Calculations on monoclinic Ti3NbFe intermetallic in C2/m, monoclinic with r²SCAN yield an electrons per atom (filled shells, Ti 3d) of 2.9, a band centre from the Fermi level (filled shells, Ti 3d) of -1.42 eV, an electrons per atom (filled shells, Nb 4d) of 4.4, a band centre from the Fermi level (filled shells, Nb 4d) of -1.78 eV, an electrons per atom (filled shells, Fe 3d) of 6.9 and a band centre from the Fermi level (filled shells, Fe 3d) of -2.22 eV. Calculations on Ba2CaReO6 in Fm-3m with r²SCAN yield a log moment slope with log volume of 0.08. With r2SCAN+rVV10, we obtain for rhombohedral Na2ReBr6 (sodium rhenium bromide) in R-3, rhombohedral a field gradient Vzz (Na) of 0.27 ×10²¹ V/m², a field gradient's asymmetry (Na) of 0.02, a quadrupole coupling size (Na) of 0.674 MHz, a highest NQR line (Na) of 0.337 MHz, a field gradient Vzz (Re) of -0.69 ×10²¹ V/m² and a field gradient's asymmetry (Re) of 0.45. Calculations on rhombohedral Ag2 Br1 Cl3 Cu1 in R-3m, rhombohedral with r2SCAN+U yield a plasma frequency of 1.33 eV, a rms Fermi velocity of 1.56 ×10⁵ m/s, a resistivity times mean free path of 46.7 ×10⁻¹⁶ Ω m², a lowest plasma frequency of 1.25 eV, a highest plasma frequency of 1.48 eV and a resistivity times mean free path along best axis of 38.6 ×10⁻¹⁶ Ω m². With r²SCAN, we obtain for the (0001) surface plane of rhombohedral Cd1 Ge16 O48 Zn15 in R3, rhombohedral a surface energy of 0.61 J/m². Calculations on hexagonal C2 Ge1 Nb4 Zn1 in P-6m2, hexagonal with r²SCAN yield a mean Bader basin volume (Nb) of 13.6 Å³, a mean Bader basin volume (Zn) of 19.2 Å³, a mean Bader basin volume (Ge) of 19.4 Å³ and a mean Bader basin volume (C) of 11.4 Å³. With r2SCAN-L, we obtain for demicheleite-(Br) (BiSBr) a formation energy of -0.65 eV per atom. Experiment gives it a formation enthalpy of -168 kJ/mol (at 298 K, from decomposition pressures). Calculations on anti-ThCr2Si2-type La2BiO2 (+0.8% biaxial strain in the (001) plane) with GGA-PBEsol yield a lowest optical phonon at the zone centre (negative if imaginary) of 60.08 cm⁻¹.